I8Br3Cl in P1 by rVV10 => K_0 13 GPa
Sn2CaSb2 in Cmcm by r²SCAN+rVV10 => K_0 37 GPa
WTiAl10 in P312 by PET-OMat-S (machine-learned potential) => K_0 106 GPa
ZrTiRu in Imma by r2SCAN meta-GGA => K_0 164 GPa
triclinic cupric tungstate by MS2, Reuss's bound, as under hydrostatic pressure => K_0 73 GPa; vs experimental value: bulk modulus 139 GPa (triclinic cuproscheelite, high-pressure powder x-ray diffraction)
YLa in R-3m by r2SCAN meta-GGA => K_0 32 GPa
TiHfNS in R3m by MACE-MPA-0 (machine-learned potential) => K_0 168 GPa
Sn4Au3 in C2/m by SevenNet-l3i5 (machine-learned potential) => K_0 64 GPa
BeNaP in P-6m2 by DFT (PBEsol) => K_0 53 GPa
NaLiIn2Te4 in I-4 by DFT (PBEsol) => K_0 24 GPa
NiMnLaGe2 in I-4m2 by r2SCAN meta-GGA => K_0 100 GPa
Mn5VTi4 in P4/mmm by r2SCAN meta-GGA => K_0 88 GPa
Ni4LaSi in Cmmm by r2SCAN meta-GGA => K_0 148 GPa
Fr3OI in Pm-3m by r2SCAN meta-GGA => K_0 16 GPa
ordered MnCoGe0.5Si0.5 in P4mm by r2SCAN meta-GGA => K_0 125 GPa
MnAl2VS5 in Pm by r2SCAN meta-GGA => K_0 32 GPa